CsSrH2F (P4/mmm), +3% biaxial strain in the (001) plane by r²SCAN -> volume per atom 24 Å^3/atom
trigonal sodium lithium niobium selenide (NaLiNb2Se4) (P-3m1) by mBEEF -> volume per atom 19 Å^3/atom
Mg3Nb6O11 (P-3m1), -2.25% biaxial strain in the (0001) plane by GGA-PBEsol -> volume per atom 11 Å^3/atom [experiment: unstrained Mg3Nb6O11 (P-3m1): volume = 11.80 Å³/atom (diffraction)]
zinc-blende gallium mononitride, -1.5% [111] uniaxial strain by WC -> volume per atom 12 Å^3/atom [experiment: unstrained GaN (P63mc): volume = 11.52 Å³/atom (diffraction)]
LiTm3In4 (P4/mmm) by r²SCAN -> volume per atom 24 Å^3/atom
rhombohedral LiBiP2Se6 (R-3) by r²SCAN+rVV10 -> volume per atom 25 Å^3/atom
tetragonal AgCmSe2 (P-42_1m) by r²SCAN+rVV10 -> volume per atom 25 Å^3/atom
Mn4Ru8SbAs3 (Pm-3m), -0.75% uniaxial strain along [001] by PET-OMat-S (machine-learned potential) -> volume per atom 14 Å^3/atom
tetragonal titanium silver antimonide (TiAg2Sb) (P4/mmm) by HISS -> volume per atom 18 Å^3/atom
monoclinic Ca-Ag-Ga compound Ca3Ag3Ga (C2/m) by r²SCAN -> volume per atom 25 Å^3/atom
monoclinic Ag6TeS2 (C2/c) by r²SCAN -> volume per atom 22 Å^3/atom
Ca7As3N2 (Cmmm) by r²SCAN+rVV10 -> volume per atom 22 Å^3/atom